{"formula": "Li₆Np₂O₇", "sg": "#2", "xc": "DFT (r2SCAN)", "average volume per atom [A^3/atom]": 12.3}
{"formula": "TeO₂", "sg": "#43", "case": "+1% uniaxial deformation along [010]", "xc": "DFT (PBEsol)", "remark": "doubtful: it relaxed to a cell whose proportions differ from the given one's by over 8%", "average volume per atom [A^3/atom]": 15.5, "observed": "unstrained TeO2 (P41212): volume = 14.70 Å³/atom (diffraction)"}
{"formula": "Pt₄Pd₅", "sg": "#139", "case": "at a pressure of 6 GPa", "xc": "EAM (force field)", "average volume per atom [A^3/atom]": 14.7}
{"formula": "MnBe₂B₂", "sg": "#12", "xc": "DFT (r2SCAN)", "average volume per atom [A^3/atom]": 8.7}
{"formula": "SbSeCl", "sg": "#186", "xc": "DFT-LDA", "average volume per atom [A^3/atom]": 26.1}
{"formula": "MgZnSSe", "sg": "#160", "case": "ε_biax = +2% in the (101̄0) plane", "xc": "DFT (PBEsol)", "average volume per atom [A^3/atom]": 23.0}
{"formula": "L12 NbCo3", "sg": "Pm-3m", "case": "+0.8% uniaxial strain along [001]", "xc": "PET-MAD-S 1.6 (machine-learned potential)", "average volume per atom [A^3/atom]": 11.8}
{"formula": "delafossite AgScO2", "sg": "R-3m", "xc": "DFT (r2SCAN)", "average volume per atom [A^3/atom]": 13.8}